First-principles data

Y₂Ag₂Se₃S [Cm] by r2SCAN shifted to the HSE06 gap -> theoretical absorption onset relative to the band gap 0.59 eV, direct absorption onset at α = 10 μm⁻¹ 3.03 eV, direct-transition absorption coefficient α(589 nm) 0.048 per μm, ideal solar cell efficiency for a 0.5 μm thick absorber with direct absorption only 10.5 %
Y3GaS6 [Cmc21] by r²SCAN -> root-mean-square displacement of Y along one axis at 298 K 0.088 Å, root-mean-square displacement of Ga along one axis at 298 K 0.091 Å, root-mean-square displacement of S along one axis at 298 K 0.091 Å
Mg2Cd3Se3Te2 [R3m], -2.4% uniaxial strain along [0001] by HSE06 -> theoretical E_gap 1.3 eV
Si₃Ge₄ [C2/m], at 2 GPa by GGA-PBEsol -> cell volume per atom 21 Å3/atom
RhAsTe [P2₁3] by r²SCAN (remark: doubtful) -> ⟨ε∞⟩ 21.91, long-wavelength refractive index n∞ averaged over polarisation directions 4.681
cadmium phosphorus triselenide [C2/m] by r2SCAN+rVV10 -> distance to the convex hull 0.0 meV per atom, atomization energy per atom 3.01 eV/atom, mass per unit volume 5.01 g/cc [measured: Cd2P2Se6 (rhombohedral, R-3): density 5.2 g/cm³ (calculated from X-ray cell)]
2H-tungsten(IV) selenide by BLYP (remark: it relaxed far from the starting structure) -> ΔHf -0.5 eV/atom [measured: formation enthalpy -190.2 kJ/mol (298.15 K, third-law evaluation of vapour pressures at 1173-1423 K, uncertainty 10 kJ/mol, Knudsen effusion)]
Rh3PtGa2 [P2/m], +2% biaxial strain in the (001) plane by MACE-MPA-0 (machine-learned potential) -> min. optical phonon freq. at Γ (imag. as negative) 43.74 cm^-1
Ge-Te-Se-Si glass (27 at.% Te, 17 at.% Se and 14 at.% Si, balance Ge) by r2SCAN+rVV10 (remark: a learned potential made the glass; this method failed its lab check; its conductivities tend to be low) -> Allen–Feldman thermal conductivity κAF at T = 100 K 0.151 W/mK, Allen–Feldman thermal conductivity κAF at T = 150 K 0.161 W/mK, Allen–Feldman thermal conductivity κAF at T = 200 K 0.165 W/mK, Allen–Feldman thermal conductivity κAF at T = 250 K 0.167 W/mK, Allen–Feldman thermal conductivity κAF at T = 400 K 0.169 W/mK, Allen–Feldman thermal conductivity κAF at T = 500 K 0.170 W/mK
Cu4Au4Sn [I4/m] by r²SCAN -> plasma energy 6.42 eV, root mean square (RMS) electron velocity on the Fermi surface 8.83 ×10⁵ m/s, ρλ 11.4 ×10⁻¹⁶ Ω m², smallest intraband plasma frequency 5.93 eV, maximum plasma energy ħω_p 7.29 eV, resistivity × MFP along the best axis 9.43 ×10⁻¹⁶ Ω m²
lithium hydrogen selenite [P2₁2₁2₁] by r²SCAN (remark: signs depend on the cell's orientation) -> ionic part of the EO coefficient r63 0.85 pm/V, ionic part of the EO coefficient r41 0.66 pm/V, ionic part of the EO coefficient r52 0.10 pm/V
Ba₂US₆ [P4₂/nmc] by r2SCAN+rVV10 shifted to the HSE06 gap -> theoretical absorption onset relative to the band gap 0.24 eV, direct absorption onset at α = 10 μm⁻¹ 2.48 eV, direct-transition absorption coefficient α(589 nm) 1.0 per μm, ideal solar cell efficiency for a 0.5 μm thick absorber with direct absorption only 16.9 %
NbP₂S₈(101) [P-4n2], 2 S termination above S, S, S, P (out of PS) and S, from the bulk band edges by HSE06 -> surface electron affinity 4.2 eV
Y₂Rh₅SnB₂ [P4/mbm], Sn-119 Moessbauer spectrometry by r²SCAN -> Sn Mössbauer isomer shift with respect to CaSnO₃ or SnO₂ 1.37 mm/s, Sn Mössbauer ΔEQ -1.03 mm/s, Vzz at the Sn nucleus 12.4 ×10²¹ V/m², η of the EFG at Sn 0.00
In2TeSe [P-6m2] by optPBE-vdW (remark: without LO-TO splitting) -> top zone-centre optical mode 199 cm^-1
Mg₁₄ZrGa [Amm2] by r²SCAN -> absorption cross section per particle volume (C_abs/V) for a small sphere immersed in water, 400 to 700 nm 9.7 μm²/μm³, absorption cross section per particle volume (C_abs/V) for a small sphere immersed in water, 700 to 1350 nm 2.4 μm²/μm³
NiPdCuSb [F-43m] by r²SCAN -> plasma energy 6.56 eV, root mean square (RMS) electron velocity on the Fermi surface 7.28 ×10⁵ m/s, ρλ 8.36 ×10⁻¹⁶ Ω m²
YCrSi2 [Cmcm] by r²SCAN -> plasma energy 2.37 eV, root mean square (RMS) electron velocity on the Fermi surface 3.68 ×10⁵ m/s, ρλ 36.0 ×10⁻¹⁶ Ω m², smallest intraband plasma frequency 1.53 eV, maximum plasma energy ħω_p 2.98 eV, resistivity × MFP along the best axis 25.2 ×10⁻¹⁶ Ω m²
Zn₂HgTe₃ [I2₁2₁2₁] by Stillinger-Weber (force field) -> cell volume per atom 28 Å3/atom
β-gallium monosulfide [P6₃/mmc] by PBE+D3 -> shear modulus of a randomly oriented polycrystal 21.4 GPa, Young's modulus of a randomly oriented polycrystal 53.2 GPa, aggregate Poisson's ratio 0.243, C11 111 GPa, C12 28.3 GPa, C13 9.7 GPa [measured: C11 122 GPa (Brillouin scattering by Polian et al.), C12 33 GPa, C13 15 GPa (295 K, ultrasound)]
CoI₃ [R-3], at 3 GPa by HSE06 -> theoretical lowest direct band-gap energy E_dir 1.628 eV
ordered Mg₀.₂Hg₀.₈Te [I-4] by HSE06 -> theoretical smallest direct band-gap energy Eg,dir 0.63 eV
Cu₂Al₃ [P-3m1] by optPBE-vdW -> min. optical phonon freq. at Γ (imag. as negative) 106.9 cm^-1
CuSb6O8(SO4)2 [P-1], (001) surface, ending in O over O and S by r2SCAN+rVV10 -> m_loc of the uppermost Cu sites 0.66 μB
Na2(IO3)(OH) [Pmn21] by r²SCAN -> distance to the convex hull 40 meV per atom, atomization energy per atom 3.27 eV/atom, mass per unit volume 3.71 g/cc, DFT+SOC formation energy -1.127 eV/atom
Li₂CaZnF₆ [R3] by r2SCAN shifted to the HSE06 gap -> refractive index in the long-wavelength limit 1.44, clamped-ion dielectric permittivity ε(∞) 2.07, n at 589 nm 1.45, birefringence in the long-wavelength limit 0.010, double refraction for 589 nm light 0.010, Abbe number 100
La6Al2GeS14 [P3] by r²SCAN -> distance to the convex hull 1 meV per atom, atomization energy per atom 5.32 eV/atom, mass per unit volume 4.30 g/cc
Y5Cu4Al [P4/mmm] by r²SCAN -> compression modulus 72 GPa
Sr₂RuNbO₆ [I4/m], at 600 K by r²SCAN -> size of cubic forces relative to harmonic forces in per cent for classical thermal motion 20, percentage of the inverse lifetime of heat-carrying phonons due to four-phonon collisions 23, Wigner coherence term as a percentage of total κL 26
HfZr2C2 [Immm] by r²SCAN -> modulus of elasticity in shear 114 GPa, elastic modulus 280 GPa, Poisson's ratio ν 0.23, mass per unit volume 8.28 g/cc, B 171 GPa, AU 0.24
Zr₃Ag₂Al₇ [R-3m] by r²SCAN -> interband imaginary permittivity ε″ at 3 eV 19, interband imaginary permittivity ε″ at 5 eV 11
KNpGeO₅ [C2/c] by r2SCAN+U -> distance to the convex hull 47 meV per atom, mass per unit volume 5.66 g/cc